Calculated properties

triclinic KCdSbBr<sub>3</sub>Cl<sub>3</sub> (P1) was studied in r²SCAN (remark: doubtful), where its hole mass (harmonic mean over directions) equals 2.352 m_e. The (112) surface of tetragonal La<sub>2</sub>Ni<sub>4</sub>GaP<sub>3</sub> (P-4m2) (terminated by NiP over La<sub>2</sub>Ni<sub>2</sub>GaP) was studied in r²SCAN, where its tensile surface stress averaged over directions equals 1.0 N/m. monoclinic CoRhSe<sub>4</sub> (P2<sub>1</sub>/c) was studied in r²SCAN, where its mean Bader basin volume (Co) equals 11.4 Å³, its mean Bader basin volume (Rh) equals 15.6 Å³ and its mean Bader basin volume (Se) equals 20.1 Å³. monoclinic C<sub>12</sub>H<sub>10</sub>Cl<sub>2</sub>Cu<sub>2</sub>N<sub>2</sub> (P2<sub>1</sub>/c) was studied in r2SCAN+rVV10, where its bulk modulus equals 19 GPa. Within GGA-PBEsol, cubic BaSrMg (F-43m) is found to have a bulk modulus of 13 GPa. Within HSE, tetragonal Fe<sub>4</sub>Ge (I4/m) (up-up-down spin configuration) (remark: doubtful) is found to have an energy relative to the parallel start of 443.8 meV per Fe atom. Within GGA-PBEsol, tetragonal SrRhNiBi<sub>2</sub> (P4/nmm) is found to have a density of states within about 0.4 eV of the Fermi level of 0.652 states/eV per atom. monoclinic Al<sub>2</sub>RhSe<sub>5</sub> (C2/m) was studied in r2SCAN+rVV10, where its density equals 5.26 g/cm³, its energy above competing phases equals 31 meV/atom and its cohesive energy equals 4.14 eV/atom. orthorhombic Rb<sub>2</sub>CuTaSe<sub>4</sub> (Fddd) was studied in r²SCAN, where its shear modulus equals 9 GPa and its Young's modulus equals 23 GPa. Within r2SCAN and r2SCAN+rVV10, rhombohedral Rb<sub>6</sub>OBr<sub>4</sub> (R-3c) is found to have an electronic permittivity of 2.61, an ionic permittivity of 2.83, a refractive index of 1.62, a birefringence of 0.007, a reflectance below the gap of 0.055 and an electronic polarisability of 32.8 Å³ per formula unit. tetragonal TaMoRh<sub>2</sub> (P4/mmm) was studied in TASK, where its density of states within about 0.4 eV of the Fermi level equals 0.649 states/eV per atom. Within r²SCAN, Na₂AgAlAs₂ (Ibam) is found to have an energy above hull of 0.0 meV/atom, a cohesive energy of 2.94 eV/atom and a density of 4.33 g/cm³. A B substitutional on Si paired with a C substitutional on Si (B<sub>Si</sub>–C<sub>Si</sub>) in beta-silicon nitride (P6<sub>3</sub>/m) was studied in r²SCAN (remark: some electrons of B_Si–C_Si(-4) may be the host's own; B_Si–C_Si(-4) may not be converged), where its binding energy (positive if they attract) (B_Si(-1) + C_Si(-3) → B_Si–C_Si(-4)) equals -0.72 eV. orthorhombic LaCoO<sub>3</sub> (lanthanum cobaltite) (Pnma) was studied in r2SCAN+U, where its formation energy equals -2.5 eV/atom. Experimentally, LaCoO3 (R-3c) has a formation enthalpy of -1232 kJ/mol (powder, 298.15 K, acid solution calorimetry). tetragonal Mn<sub>6</sub>FeSnN<sub>2</sub> (P4/mmm) was studied in r²SCAN, where its sizes of spin moments (with spin-orbit coupling, Fe) equals 3.02 μB and its net spin moment (with spin-orbit coupling) equals 17.23 μB per formula unit. tetragonal SrIrGe<sub>3</sub> (I4mm) was studied in r²SCAN, where its reflectance (450 nm) equals 42 %, its reflectance (550 nm) equals 50 %, its reflectance (633 nm) equals 62 % and its reflectance (650 nm) equals 63 %.